According to DFT (r2SCAN), In12Ga6Bi (P-1) has a DOS(E_F) (with SOC) of 0.40 per eV per atom. At the r2SCAN+rVV10 level, tetragonal CaInBi2 (No. 123) shows a stiffness coefficient c11 of 60.8 GPa, a stiffness coefficient c12 of 43.7 GPa, a stiffness coefficient c13 of 37.9 GPa, a stiffness coefficient c33 of 55.2 GPa, a stiffness coefficient c44 of 16.4 GPa and a stiffness coefficient c66 of 18.1 GPa. According to DFT (r2SCAN), orthorhombic Lu3TaO7 (No. 20) has a clamped-ion permittivity ε_∞ computed with the r2SCAN functional of 4.28. According to DFT (PBEsol), tetragonal MgMnSe2 (No. 115) has a max. atomic spin moment m_s of 4.278 μ_B, a magnetocrystalline anisotropy per atom (positive favours an easy axis over an easy plane) of 0.026 meV per atom, a MCA energy density (+ easy axis, − easy plane) of 0.163 MJ/m³ and an orbital magnetic moment of the most magnetic element of 0.012 μ_B. At the r2SCAN+U shifted to the HSE06 gap level, rhombohedral BaCo3(CO3)4 (No. 146) shows a photon energy at which the direct absorption coefficient reaches 1 μm⁻¹ of 4.74 eV, a calculated offset of the absorption onset above the band gap of 0.12 eV, a photon energy at which the direct absorption coefficient reaches 10 μm⁻¹ of 6.15 eV, a linear absorption coefficient (direct transitions, 589 nm) of 0.00 per μm and a maximum theoretical PV efficiency for a 0.5-micrometer-thick absorber (direct absorption only) of 0.0 %. At the r2SCAN+rVV10 level, triclinic C16H22CuN4O10 (No. 2) shows a splitting between the top valence band and the next same-spin band of 0.24 eV and an energy offset to the valence-band maximum of the other spin channel of 0.23 eV. According to N12-SX, V4InAlC2 (P-6m2) has a calculated E_g of 0.0 eV. According to r2SCAN with HSE06 band edges, Zr on Ac's site in AcSF (P4/nmm) (in the growth that favours it most) (remark: further charges may be stable) has a midgap formation energy of 0.74 eV. At the r2SCAN+rVV10 level, the CuAl(001)/BeTe(100) interface (remark: this method failed a lab check: work of separation) shows a W_sep of 1.33 J/m2. At the MVS level, orthorhombic VFeCoAg (No. 47) (remark: doubtful) shows a near-Fermi-level density of states (DOS, window half-width ≈ 0.2 eV) of 0.860 states/eV per atom, a Fermi-surface average of v_F of 2.067 10⁵ m/s, a near-E_F spin polarization of -63.98 % and a max. atomic spin moment m_s of 2.550 μ_B. At the DFT (r2SCAN) level, triclinic Pd4Cu4Ag (No. 2) shows a 400–700 nm absorption cross section per volume of a sphere in water in the small-particle limit of 20 μm²/μm³ and a 700–1350 nm absorption cross section per volume of a sphere in water in the small-particle limit of 4.6 μm²/μm³. According to r2SCAN+rVV10, K2TiBr4F2 (C2/m) has a volume per atom of 25 Å3/atom. At the r2SCAN + SOC level, rhombohedral tin disulfide (SnS2) (No. 166) shows an intrinsic carrier concentration at 900 K of 7.9e+15 cm^-3. According to r2SCAN + SOC, electrons in HgCdO2 (C2/m) (remark: The undoped crystal's own electrons and holes change the coefficient by 10 μV/K or more up to 10¹⁸ per cm³ at 900 K, and the second set's often at heavier doping and lower temperature too. Those values hang on the gap, and on giving electrons and holes the same relaxation time. r2SCAN usually makes a gap too narrow. HSE06 gives these bands a gap of 1.97 eV) has a Seebeck coefficient S at T = 900 K and doping concentration 1e+18 cm⁻³ of -464 μV/K, a Seebeck coefficient S at T = 900 K and doping concentration 1e+19 cm⁻³ of -324 μV/K and a Seebeck coefficient S at T = 900 K and doping concentration 1e+20 cm⁻³ of -145 μV/K. According to hybrid DFT (HSE06), a palladium substitutional on bismuth (site 2 of 2) in monoclinic SrBi2O4 (No. 12) (x_Pd = 12.5%) (remark: doubtful) has a calculated largest gap near E_F of 1.732 eV. At the DFT (r2SCAN) level, gamma′-V2O5 (Pnma) shows a volume per atom of 14 Å3/atom. Experimentally, V2O5 (Pmmn) has a volume of 12.91 Å³/atom (diffraction).